[r2SCAN meta-GGA] monoclinic Ga5AlN4As2 [Cm, monoclinic]: lattice parameter a = 12.85 angstrom, cell length b = 3.439 angstrom, c-axis lattice parameter = 8.156 angstrom
[r2SCAN meta-GGA] rocksalt TiN: lattice parameter a = 4.233 angstrom, volumetric mass density = 5.420 g/cm3, average nearest-neighbour interatomic distance = 2.116 angstrom, shortest interatomic distance involving Ti = 2.116 angstrom; vs measured: a = 4.225 Å (NaCl type (B1)), density = 5.4 g/cm³ (cubic (fcc))
[HSE06 hybrid DFT] orthorhombic Cd3CaO4 [Cmmm, orthorhombic], -0.5% (001) biaxial strain: lattice parameter a = 6.645 angstrom, cell length b = 9.419 angstrom, c-axis lattice parameter = 3.383 angstrom, volumetric mass density = 6.922 g/cm3, average nearest-neighbour interatomic distance = 2.352 angstrom, d_min(Cd–first shell) = 2.345 angstrom
[r2SCAN meta-GGA] trigonal Ta3W2Mo2P7 [P3m1, trigonal], substitutional Ti impurity at the W site (site 1 of 2), site fraction 1/6: lattice parameter a = 3.271 angstrom, c-axis lattice parameter = 22.70 angstrom, mean distance between the dopant and its 6 nearest neighbours = 2.468 angstrom, relative change in volume per atom = 0.179 %
[rVV10] hcp Ho: lattice parameter a = 3.594 angstrom, c-axis lattice parameter = 5.600 angstrom; vs measured: a = 3.578, c = 5.618 Å (hcp, 297 K)
[HSE06+D3] monoclinic SbNS2F6 [C2/m, monoclinic]: lattice parameter a = 9.713 angstrom, c-axis lattice parameter = 5.350 angstrom, volumetric mass density = 2.954 g/cm3, average nearest-neighbour interatomic distance = 1.770 angstrom, β angle of the conventional unit cell = 90.53 degrees; vs measured: a = 9.74, b = 6.644, c = 5.334 Å (single crystal, 183.2 K, single-crystal X-ray diffraction, on the paper's own axes)
[r2SCAN meta-GGA] tetragonal ordered Hf1.5Zr0.5Pd [P4mm, tetragonal]: lattice parameter a = 3.286 angstrom, c-axis lattice parameter = 10.81 angstrom, volumetric mass density = 11.95 g/cm3, average nearest-neighbour interatomic distance = 2.874 angstrom, Zr–neighbour distance averaged over the 14 closest atoms = 3.161 angstrom
[r2SCAN meta-GGA] orthorhombic BaYCuTe3 [Cmcm, orthorhombic], substitutional Sb impurity at the Te site (6-fold site), site fraction 1/18: lattice parameter a = 4.420 angstrom, cell length b = 14.96 angstrom, c-axis lattice parameter = 11.44 angstrom, average nearest-neighbor distance at the doped site = 2.584 angstrom, relative change in volume per atom = -0.185 %